Computed values

## Ga3InAs3N in Pm, no. 6
DFT (LDA) results
remark: doubtful: it includes the strain energy of another functional's geometry
ΔE_mix vs. Pm InGa3As4 and Pm InGa3N4: 84.12 meV/atom

## tin(IV) sulfide in P4_2/nmc, no. 137
PBEsol on HSE06 bands+SOC results
spherically averaged electron mobility μn (300 K): 230.5 cm2/V·s
electron mobility (⊥ c, 300 K): 215.9 cm2/V·s
300 K electron mobility along the crystallographic c-axis: 259.6 cm2/V·s
measured: SnS2 (P-3m1): electron mobility 50 cm²/(V s) (single crystal), electron mobility 51.5 cm²/(V s) (295 K, Hall mobility, highest value in a review's table), electron mobility 46 cm²/(V s) (single crystal, 298 K, n-type, vapor transport, annealed 500 C in <1 atm sulfur)

## ErKO2 in R-3m, no. 166
DFT-r2SCAN results
K0: 94 GPa

## trigonal hafnium molybdate in P-31c, no. 163
r2SCAN+rVV10 results
occupation n_5d per Hf atom: 1.6
Hf 5d-band center vs. VBM (occupied states): -3.14 eV
occupation n_4d per Mo atom: 3.4
Mo 4d-band center vs. VBM (occupied states): -3.62 eV
occupation n_2p per O atom: 4.7
O 2p-band center vs. VBM (occupied states): -1.93 eV

## NiO in Fm-3m, temperature: 300, grain: 50, mass of: O, mass: 58.7
Boltzmann equation in r2SCAN+U, with O's mass set to 58.7 results
remark: without scattering by spins
directionally averaged κL at 300 K from the r2SCAN+U phonon BTE with one element's mass altered: 45.29 W/m·K
κL along the highest-κL direction with one element's mass modified (BTE, r²SCAN+U, 300 K): 45.29 W/m·K
smallest principal value of the lattice thermal conductivity tensor at 300 K from the Boltzmann transport equation with r²SCAN+U and a modified mass for one element: 45.29 W/m·K
r²SCAN+U Boltzmann-transport phonon thermal conductivity anisotropy factor (maximum/minimum) at 300 K with one element's atomic mass altered: 1.00
r2SCAN+U BTE mean phonon thermal conductivity κph at 300 K with no isotope disorder and the mass of one element substituted: 48.37 W/m·K
a-axis phonon thermal conductivity κph at T = 300 K (Boltzmann transport, r2SCAN with Hubbard U, one element's mass artificially changed): 45.29 W/m·K

## CuNbTi in P2_1/m, no. 11
DFT-r2SCAN results
electronic density of states at the Fermi level N(EF): 0.74 per eV per atom

## BaSr in Cmmm
DFT-r2SCAN results
imaginary part of the dielectric constant due to interband transitions at 0.5 eV: 45
imaginary part of the dielectric constant due to interband transitions at 0.75 eV: 28
imaginary part of the dielectric constant due to interband transitions at 1 eV: 20
imaginary part of the dielectric constant due to interband transitions at 1.25 eV: 15
imaginary part of the dielectric constant due to interband transitions at 1.5 eV: 12
imaginary part of the dielectric constant due to interband transitions at 2 eV: 6.8

## AlPd2Sr2 in C2/c, no. 15
DFT-r2SCAN results
unscreened free-carrier plasma energy ħω_p: 2.64 eV
lowest of the three principal unscreened plasma energies: 1.98 eV
energy of the lowest plasmon mode: 7.48 eV
quasi-static Q_LSPR (−ε1/ε2) at 633 nm: 0.69
percentage of solar radiation absorbed by an opaque slab: 37 %
T_vis of a 10 nm film: 39 %